1. In2GaAsP2 in I-4m2: PET-MAD-S 1.6 (machine-learned potential) lowest optical phonon frequency at Γ (imaginary shown as negative) 57.12 1/cm
2. Pb3Ge2Se2Te3 in R3m: GGA-PBEsol lowest optical phonon frequency at Γ (imaginary shown as negative) -26.29 1/cm
3. Ta3In in P4/mmm: GAM lowest optical phonon frequency at Γ (imaginary shown as negative) 128.2 1/cm
4. Ba7Al3O2 in Cmmm: r²SCAN lowest optical phonon frequency at Γ (imaginary shown as negative) 16.79 1/cm
5. Cs2GeCl2I2 in I4/mmm, on the lattice of Cs2SnCl2I2: GGA-PBEsol lowest optical phonon frequency at Γ (imaginary shown as negative) -150.1 1/cm
6. Be2CdZn2S5 in R3m, ε_biax = +3% in the (11-20) plane: GGA-PBEsol lowest optical phonon frequency at Γ (imaginary shown as negative) 44.59 1/cm
7. Na2Cu2SnTe4 in C2/m: MACE-MPA-0 (machine-learned potential) lowest optical phonon frequency at Γ (imaginary shown as negative) 35.91 1/cm
8. ordered KBaAs0.5P0.5 in P-4m2: r²SCAN lowest optical phonon frequency at Γ (imaginary shown as negative) 58.83 1/cm, average high-frequency dielectric constant 5.495, long-wavelength refractive index n∞ averaged over polarisation directions 2.344
9. PbMg4Te2Se3 in Cm: PET-MAD-S 1.6 (machine-learned potential) lowest optical phonon frequency at Γ (imaginary shown as negative) 31.70 1/cm
10. Li2O in Pnma, +2.4% biaxial strain in the (001) plane, other dimensions held: r2SCAN+D3(BJ)-ATM lowest optical phonon frequency at Γ (imaginary shown as negative) 159.2 1/cm, average high-frequency dielectric constant 2.873, long-wavelength refractive index n∞ averaged over polarisation directions 1.695; vs experiment: unstrained Li2O (Fm-3m): electronic permittivity 2.68 (infrared reflectivity); unstrained Li2O (cubic, Fm-3m): refractive index 1.644 (at 589 nm, 298 K)
11. ScTiN in P-6m2, same cell size and shape as ScZrN: HSE12s lowest optical phonon frequency at Γ (imaginary shown as negative) 66.89 1/cm
12. Ga2SiSe in I-42d: GGA-PBEsol lowest optical phonon frequency at Γ (imaginary shown as negative) 65.88 1/cm, energy at which optical absorption first reaches 10 per micrometre 1.693 eV, reflectivity at 589 nm 44.05 %, index of refraction n for 589 nm light 4.191, extinction coefficient at 589 nm 1.736, index of refraction n for 193 nm light 1.020